Calculated properties

| Compound | Space group | Case | Method | Result | experiment |
|---|---|---|---|---|---|
| Ti<sub>3</sub>Ir<sub>2</sub>Ga<sub>3</sub> | P-62m, hexagonal | - | MACE-MPA-0 (machine-learned potential) | lowest optical phonon frequency at Γ (imaginary shown as negative) 70.83 cm⁻¹ | - |
| orthorhombic NiGe | Pnma, orthorhombic | (010) biaxial strain, ε = +0.8% | MACE-MPA-0 (machine-learned potential) | lowest optical phonon frequency at Γ (imaginary shown as negative) 98.12 cm⁻¹ | - |
| KTaAs<sub>2</sub> | I-42d, tetragonal | (001) biaxial strain, ε = +0.8% | HSE06 | lowest optical phonon frequency at Γ (imaginary shown as negative) 24.41 cm⁻¹ | - |
| ordered In<sub>0.8</sub>Al<sub>0.2</sub>P<sub>0.2</sub>As<sub>0.8</sub> | R3m, rhombohedral | uniaxial [11-20] strain of -1% | PBEsol | lowest optical phonon frequency at Γ (imaginary shown as negative) 32.44 cm⁻¹ | - |
| La<sub>2</sub>In<sub>2</sub>O<sub>2</sub>Se<sub>3</sub>S | Pmc2<sub>1</sub>, orthorhombic | - | HSE06 | lowest optical phonon frequency at Γ (imaginary shown as negative) -39.98 cm⁻¹ | - |
| AgHg<sub>2</sub>BSe<sub>4</sub> | I-4, tetragonal | (001) biaxial strain, ε = +1.6% | r2SCAN | lowest optical phonon frequency at Γ (imaginary shown as negative) 13.99 cm⁻¹ | - |
| MgZnS2 | I-42d | +3% uniaxial strain along [110] | vdW-DF-cx | lowest optical phonon frequency at Γ (imaginary shown as negative) 90.58 cm⁻¹ | - |
| Ti<sub>6</sub>In<sub>2</sub>P | P-62m, hexagonal | - | PBEsol | lowest optical phonon frequency at Γ (imaginary shown as negative) 108.4 cm⁻¹; phonon-limited basal-plane resistivity at 300 K 107.9 micro-ohm cm; ρ<sub>ph</sub>(300 K) along c 17.70 micro-ohm cm; electron-phonon coupling constant λ 0.184; electron mean free path at 300 K 6.078 nm | - |
| Hf<sub>2</sub>S | P6<sub>3</sub>/mmc, hexagonal | uniaxial [11-20] strain of -1.2% | r2SCAN | lowest optical phonon frequency at Γ (imaginary shown as negative) 77.91 cm⁻¹ | - |
| NbCr2 | Fd-3m | on the lattice of VCr2 | MACE-MPA-0 (machine-learned potential) | lowest optical phonon frequency at Γ (imaginary shown as negative) 183.9 cm⁻¹ | - |
| AlPbP | P3m1, trigonal | - | PET-OMat-S (machine-learned potential) | lowest optical phonon frequency at Γ (imaginary shown as negative) 14.21 cm⁻¹ | - |
| hafnon (HfSiO<sub>4</sub>) | - | - | r2SCAN | lowest optical phonon frequency at Γ (imaginary shown as negative) 144.5 cm⁻¹; mean κ<sub>lat</sub> (T = 300 K) 20.36 W/(m·K); κ<sub>lat</sub> ⊥ c at 300 K 19.65 W/(m·K); lattice thermal conductivity κ<sub>L</sub> along c at 300 K 21.80 W/(m·K); average lattice thermal conductivity of the isotopically pure crystal at 300 K 20.51 W/(m·K) | thermal conductivity 11 W/(m K) (polycrystal, 295 K), thermal conductivity 13.3 W/(m K) (polycrystal, 97.6% dense, 303 K, laser flash and hot disk) |
| chalcopyrite AgGaS<sub>2</sub> | - | - | r²SCAN+D4 | lowest optical phonon frequency at Γ (imaginary shown as negative) 32.17 cm⁻¹; average high-frequency dielectric constant 6.252; directionally averaged long-wavelength refractive index 2.500 | electronic permittivity 5.7 (chalcopyrite), refractive index 2.32 (chalcopyrite) |
| Ta6CN5 | Amm2 | - | PBEsol | lowest optical phonon frequency at Γ (imaginary shown as negative) 139.4 cm⁻¹; electron-phonon coupling constant λ 0.241; electron mean free path at 300 K 15.17 nm | - |
| AlIn<sub>3</sub>NP<sub>3</sub> | Cm, monoclinic | strained +3.6% in shear between [100] and [010] | optPBE-vdW | lowest optical phonon frequency at Γ (imaginary shown as negative) 53.04 cm⁻¹ | - |
| Hf<sub>2</sub>ZrS<sub>6</sub> | Cm, monoclinic | uniaxial [100] strain of +2% | PBEsol | lowest optical phonon frequency at Γ (imaginary shown as negative) 59.29 cm⁻¹ | - |